Computed values

| Crystal | Symmetry | Case | Theory | Remark | Result | measured |
|---|---|---|---|---|---|---|
| antifluorite Na2Se | - | under 3 GPa | DFT (PBEsol) | - | lowest ω_opt(Γ) (< 0 if imaginary) 190.2 cm⁻¹; isotropic average of the lattice thermal conductivity tensor at 300 K 7.588 W m-1 K-1; mean phonon thermal conductivity κ_ph at 300 K, excluding phonon-isotope scattering 7.708 W m-1 K-1 | - |
| MgI2 | Pa-3 | - | r²SCAN+rVV10 | - | E_form -1.07 eV per atom | MgI2 (P-3m1): formation enthalpy -86 kcal/mol, or -1.24 eV/atom (298 K) |
| 6H-SiC | - | +2.4% isotropic strain within the (11-20) plane | PET-OMAD-S+D3(BJ) (machine-learned potential) | - | average volume per atom 10.6 Å3/atom | unstrained SiC (6-layer polytype, P63mc): volume 10.36 Å³/atom (diffraction) |
| rhombohedral InBPSb | R3m, rhombohedral | - | LDA+SOC | doubtful: the gap is so narrow that the bands may be inverted | direction-averaged hole mass m_h (harmonic mean) 0.132 m₀ | - |
| C14 HfFe2 | - | - | r2SCAN meta-GGA | - | E_form -0.24 eV per atom | - |
| KPbPS4 | Pnma | - | r²SCAN+rVV10 | - | modulus of rigidity 7 GPa; Young's modulus of elasticity 18 GPa | - |
| orthorhombic Rb2CrF4 | Cmce, orthorhombic | - | r²SCAN+U | - | ρ_calc 3.93 g/cc | - |
| monoclinic BeMnCl4 | Pc, monoclinic | - | r²SCAN+U | - | ρ_calc 2.30 g/cc; signed distance to the hull of all other phases (positive above) 43 meV/atom | - |
| CoMnFe2O6 | R3 | - | r²SCAN+U | - | magnetic energy difference ΔE = E_other − E_FM (lowest-energy other order) -131.3 meV per magnetic atom | - |
| cubic K3P | Fm-3m, cubic | - | DFT (PBEsol) | - | ν (Hill average) 0.289 | - |
| tetragonal GaAl2BN4 | I-42m, tetragonal | - | PET-OMat-S (machine-learned potential) | - | E_form -1.02 eV per atom | - |
| PtCuSi | F-43m | - | r2SCAN meta-GGA | - | E_form -0.29 eV per atom | - |